crystal, symmetry, method, result, lab value
tetragonal F1 I1 K1, I4/mmm, DFT-HSE06, calculated Eg^dir 2.27 eV; calculated E_gap with SO coupling 1.93 eV; calculated minimum direct band gap with spin-orbit coupling 1.93 eV, -
monoclinic Ag1 Cl12 Pb5, C2/m, r²SCAN+rVV10, calculated Eg^dir 0.68 eV; calculated E_gap with SO coupling 0.66 eV, -
tetragonal copper nitroprusside (CuFe(NO)(CN)5), -, DFT-r2SCAN, calculated Eg^dir 1.90 eV, -
orthorhombic Cs1 F10 In3, Pmma, DFT-HSE06, calculated Eg^dir 6.07 eV; calculated E_gap with SO coupling 6.07 eV, -
rhombohedral Ac2 At2 Ge1, R-3m, DFT-HSE06, calculated Eg^dir 0.85 eV; calculated E_gap with SO coupling 0.66 eV; calculated minimum direct band gap with spin-orbit coupling 0.70 eV, -
monoclinic Ag3 Br5 Cs2, C2/m, r²SCAN+rVV10, calculated Eg^dir 2.50 eV, -
triclinic Mn3 O6 Pa1, P1, DFT-HSE06, calculated Eg^dir 3.37 eV, -
orthorhombic As2 Cu1 La3 Te2, Fdd2, DFT-HSE06, calculated Eg^dir 0.92 eV, -
K2LiNbO4, P21/c, DFT-HSE06, calculated Eg^dir 5.94 eV; calculated E_gap with SO coupling 5.94 eV, -
tetragonal Ba1 La2 Se4, I-42d, DFT-HSE06, calculated Eg^dir 2.61 eV; theoretical density 6.09 g/cm^3; energy above the convex hull of competing phases 12 meV per atom, -
trigonal Na3 O5 Re1, P3_121, DFT-HSE06, calculated Eg^dir 4.03 eV; calculated E_gap with SO coupling 3.97 eV; calculated minimum direct band gap with spin-orbit coupling 3.99 eV, -
Ruddlesden–Popper Ba3Sn2O7, -, DFT-HSE06, calculated Eg^dir 3.87 eV; calculated E_gap with SO coupling 3.54 eV, -
orthorhombic ordered W0.5Mo0.5O3, Pmn2_1, r²SCAN+D4, calculated Eg^dir 2.65 eV, -
BiMnO3, C2/c, r²SCAN+U, calculated Eg^dir 0.36 eV; calculated E_gap with SO coupling 0.30 eV, "band gap = 0.9 eV (monoclinic distorted perovskite, powder, soft X-ray emission and absorption)"
triclinic Ag9 Al1 S6, P1, DFT-HSE06, calculated Eg^dir 1.01 eV, -
Ca2BiHfO6, R3, DFT-HSE06, calculated Eg^dir 1.21 eV; calculated E_gap with SO coupling 1.09 eV, -